First-principles data

compound	space group	system	observed	theory	remark	result
tetragonal Hg₂In₂Sr	I4/mmm, tetragonal	same cell size and shape as SrHg₂Al₂	-	HSE06	-	min. optical phonon freq. at Γ (imag. as negative) 47.43 cm^-1
2H-tungsten(IV) selenide	-	selenium-on-tungsten antisite defect, growth conditions giving the lowest defect formation energy	-	r2SCAN+rVV10 with HSE06 band edges	-	formation energy (charge +2, Fermi level at VBM) 3.43 eV; formation energy (charge 0, Fermi level at VBM) 3.06 eV; formation energy (charge -1, Fermi level at VBM) 3.90 eV; formation energy (charge -2, Fermi level at VBM) 5.37 eV
orthorhombic silicon(IV) sulfide	-	-	volume 24.65 Å³/atom (diffraction)	HSE06	-	average volume per atom 31.8 Å³/atom
orthorhombic Pb₃Ti₅	Cmmm, orthorhombic	-	-	optB88-vdW	-	average DOS within approximately ±0.2 eV of the Fermi level 1.155 states/eV per atom
tetragonal Ca₂GaGe₄Pt₃	P4̄m2, tetragonal	-	-	r2SCAN	-	n(Ge 4s) per atom summed over filled states 1.5; Ge 4s-band center vs. EF (occupied states) -9.12 eV; n(Ge 4p) per atom summed over filled states 3.0; Ge 4p-band center vs. EF (occupied states) -3.79 eV
tetragonal CuIn₃P₂Te₂	P4̄m2, tetragonal	-	-	r2SCAN+rVV10 and r2SCAN	-	max. thickness-shear k² 0.0 %; maximum effective transverse piezoelectric coefficient e31,f 0.01 C/m²; energy harvesting figure of merit in the optimum orientation 0 GPa
monoclinic Ba₂Ge₂Ir	C2/m, monoclinic	-	-	r2SCAN	-	modulus of rigidity (G) 19.6 GPa; elastic modulus (E) 50.1 GPa; Poisson coefficient 0.28; mass per unit volume 7.04 g/cc; bulk modulus B 35.5 GPa; universal anisotropy index A^U 1.3
ScMg6Ag	P-6m2	-	-	r2SCAN	-	Bader partial charge averaged over Sc sites -3.15 e; Bader partial charge averaged over Mg sites 1.02 e; Bader partial charge averaged over Ag sites -2.05 e
BaRuO4	I41/amd	-	-	LDA	-	net magnetic moment μ 0.00 Bohr magnetons per atom
tetragonal Al₈IrY₂	P4/mmm, tetragonal	-	-	r2SCAN	-	electronic density of states N(EF) with SO coupling 0.26 per eV per atom; spin-orbit-corrected cohesive energy E_coh 4.53 eV atom⁻¹
cubic IrNiV₆	Pm3̄, cubic	-	-	OFR2	-	average volume per atom 12.9 Å³/atom
Zr5Si3 on Si(111), with segregated Sc	-	-	-	r2SCAN	-	γ_int 0.53 J/m2
orthorhombic CsMg₃P₃Zn	Pmm2, orthorhombic	-	-	r2SCAN	-	Bader partial charge averaged over Cs sites 0.79 e; Bader partial charge averaged over Mg sites 1.61 e; Bader partial charge averaged over Zn sites 0.50 e; Bader partial charge averaged over P sites -2.04 e
triclinic FS₂SbSr	P1̄, triclinic	antimony-on-strontium antisite defect, Wyckoff position 2i (0.23, 0.48, 0.11), at the chemical potential limit that most favours the defect	-	r2SCAN+rVV10 with HSE06 band edges	-	formation energy (charge +1, Fermi level at VBM) -0.27 eV; formation energy (charge -1, Fermi level at VBM) 3.00 eV
hexagonal Ca₂Ge₃Pd	P6/mmm, hexagonal	neutral palladium vacancy, in the palladium-rich limit	-	r2SCAN	-	unrelaxed defect formation energy 1.72 eV; change in total magnetic moment 0.0 μB
orthorhombic B₃CoTa₃	Cmcm, orthorhombic	-	-	r2SCAN	-	modulus of rigidity (G) 215 GPa; elastic modulus (E) 513 GPa
tetragonal GeNi₆Se₂	I4mm, tetragonal	-	-	r2SCAN	-	computed bandgap 0.00 eV
dehydroxylated pyrophyllite (Al₂O₁₁Si₄)	-	-	-	r2SCAN+D4	-	modulus of rigidity (G) 37 GPa; elastic modulus (E) 90 GPa
K2TlCuCl6	I4/m	-	-	r2SCAN+rVV10	-	electronic density of states N(EF) with SO coupling 0.12 per eV per atom
trigonal Al₄AsP₂Sb	P3m1, trigonal	(112̄0) slab, slab thickness = 8.0 Å	-	MACE-MPA-0 (machine-learned potential)	-	surface energy per unit area 0.54 J/m2
orthorhombic Hf₃Ru₄Sc	Pmmm, orthorhombic	-	-	r2SCAN	-	L* value 76; CIELAB a* 3; CIELAB b* 5; C* 6
orthorhombic AlGe₂Y₂	Immm, orthorhombic	-	-	r2SCAN	-	C11 161 GPa; C12 52.0 GPa; C13 50.0 GPa; C22 126 GPa; C23 50.4 GPa; C33 179 GPa
Pm3̄m MgPd(100)/P4₁2₁2 SiO₂(001) contact	-	-	-	r2SCAN+rVV10 with HSE06 band edges	this method failed a lab check: a barrier's change between two metals on one substrate	φBn 2.38 eV; φBp 5.18 eV
Ni3Sb on BP(001)	-	-	-	r2SCAN	-	γ_int 0.59 J/m2
monoclinic EuI₄Sn	P2/m, monoclinic	-	-	r2SCAN	-	formation energy per atom -1.20 eV atom⁻¹
half-Heusler GaLiSi	-	conduction-band electrons	-	r2SCAN + SOC	The undoped crystal's own electrons and holes change the coefficient by 10 μV/K or more up to 10¹⁹ per cm³ at 600 K and up to 10²⁰ at 900 K, and the second set's often at heavier doping and lower temperature too. Those values, of which some even have their sign reversed, hang on the gap, and on giving electrons and holes the same relaxation time. r2SCAN usually makes a gap too narrow. HSE06 gives these bands a gap of 0.54 eV	peak relaxation-time-normalized power factor at room temperature 13 ×10¹⁰ W/(m K² s); peak relaxation-time-normalized power factor at 600 K 47 ×10¹⁰ W/(m K² s); peak relaxation-time-normalized power factor at 900 K 110 ×10¹⁰ W/(m K² s)
Sn2BrCl3	C2/m	-	-	r2SCAN+rVV10	-	Vzz(Br) -18.7 ×10²¹ V/m²; (Vxx − Vyy)/Vzz at the Br site 0.14; magnitude of CQ(Br) 140 MHz; highest pure quadrupole resonance frequency of bromine 70.2 MHz
hexagonal BaCuP	P6₃/mmc, hexagonal	-	-	r2SCAN	-	Im ε_inter at ħω = 3 eV 8.3; Im ε_inter at ħω = 5 eV 6.7
cubic Ba₂BiInO₆	Fm3̄m, cubic	-	-	r2SCAN	-	highest pure quadrupole resonance frequency of oxygen 2.19 MHz
Im3̄m Mo(110) on Pm3̄m CoAl(110), coincidence cell 2	-	-	-	r2SCAN+rVV10	-	work of separation per unit area 4.90 J/m2; smallest cross-interface atomic separation 2.52 Å; work function difference (film minus the substrate) -0.485 eV
hexagonal Ag₄Al₆Ca	P6̄m2, hexagonal	-	-	r2SCAN	-	bulk modulus B0 85 GPa
monoclinic C₂F₆S	P2₁/m, monoclinic	pressurized to 1 GPa	-	HSE06+D3(BJ)	-	average volume per atom 13.1 Å³/atom